{"formula": "Mo2Fe2IrPt2", "sg": "I4/mmm", "xc": "r2SCAN", "heat of formation [eV/atom]": -0.26}
{"formula": "C36H38", "sg": "P-1", "xc": "r2SCAN+rVV10", "electron band mass [m0]": 7.90}
{"formula": "Lu2Mn2O7", "sg": "Fd-3m", "xc": "r2SCAN+U", "K_0 [GPa]": 216}
{"formula": "Ag2ZnSb", "sg": "P-3m1", "xc": "r2SCAN+rVV10", "total magnetic moment per atom [μB per atom]": 0.00}
{"formula": "V2NiTe4", "sg": "C2/m", "xc": "r2SCAN", "principal EFG component V_zz at the Ni site [×10²¹ V/m²]": -2.43, "(V_xx − V_yy)/V_zz at the Ni site": 0.48, "magnitude of the Ni quadrupole coupling constant [MHz]": 9.53, "highest NQR transition frequency for Ni [MHz]": 4.94, "principal EFG component V_zz at the V site [×10²¹ V/m²]": 1.64, "(V_xx − V_yy)/V_zz at the V site": 0.29}
{"formula": "2H delafossite CoAgO2", "case": "negative charge carriers (e⁻)", "xc": "r2SCAN+U+SOC", "maximum PF/τ at 300 K [×10¹⁰ W/(m K² s)]": 21, "maximum PF/τ at 600 K [×10¹⁰ W/(m K² s)]": 60, "maximum PF/τ at 900 K [×10¹⁰ W/(m K² s)]": 100}
{"formula": "HfBa2O4", "sg": "I4/mmm", "xc": "r2SCAN", "heat of formation [eV/atom]": -3.42}
{"formula": "Ba6Ge2F", "sg": "P21/c", "xc": "r2SCAN", "principal EFG component V_zz at the Ge site [×10²¹ V/m²]": 4.74, "(V_xx − V_yy)/V_zz at the Ge site": 0.85, "magnitude of the Ge quadrupole coupling constant [MHz]": 22.5, "highest NQR transition frequency for Ge [MHz]": 3.52, "principal EFG component V_zz at the F site [×10²¹ V/m²]": 0.68, "(V_xx − V_yy)/V_zz at the F site": 0.96}
{"formula": "CoCsO2", "sg": "Cmcm", "lab value": "CoCsO2 (Cmce): ordered moment = 2.628 μB (for Co, 300 K, neutron powder diffraction)", "xc": "r2SCAN+U", "site magnetic moment (max.) [Bohr magnetons]": 1.72, "spontaneous magnetization [T]": 0.00, "lowest energy among non-FM spin configurations, referenced to FM [meV per magnetic atom]": -64.3}
{"formula": "Sc5GeTe5", "sg": "C2/m", "xc": "r2SCAN+rVV10", "total magnetic moment per atom [μB per atom]": 0.00}
{"formula": "Pbcn Rh2O3(001) on P42/nmc HfO2(100)", "xc": "r2SCAN+rVV10", "work of separation W_sep [J m-2]": 1.64, "d_min (film–substrate) [Å]": 1.99, "interface dipole [eV]": 1.20}
{"formula": "Bi2NdO4Cl", "sg": "P4/mmm", "xc": "PBEsol", "total magnetic moment per atom [μB per atom]": 0.36}
{"formula": "CuMnV10Si4", "sg": "I-42m", "case": "at 5 GPa", "xc": "r2SCAN", "mean density of states in a window of roughly ±0.4 eV centred on E_F [states/eV per atom]": 0.668}
{"formula": "Cs3KZn2Br8", "sg": "P-3m1", "xc": "r2SCAN+rVV10", "principal EFG component V_zz at the K site [×10²¹ V/m²]": -0.95, "(V_xx − V_yy)/V_zz at the K site": 0.00, "magnitude of the K quadrupole coupling constant [MHz]": 1.38, "highest NQR transition frequency for K [MHz]": 0.690, "principal EFG component V_zz at the Zn site [×10²¹ V/m²]": -3.30, "(V_xx − V_yy)/V_zz at the Zn site": 0.00}
{"formula": "Mn2LuGe2", "sg": "I4/mmm", "xc": "r2SCAN", "elastic tensor component C11 [GPa]": 128, "elastic tensor component C12 [GPa]": 52.1, "elastic tensor component C13 [GPa]": 51.9, "elastic tensor component C33 [GPa]": 180, "elastic tensor component C44 [GPa]": 59.2, "elastic tensor component C66 [GPa]": 56.6}
{"formula": "SrPdSe2O6", "sg": "C2/c", "xc": "HSE06", "calculated E_g (direct) [eV]": 3.67, "bandgap calculated with spin–orbit coupling (SOC) [eV]": 3.32}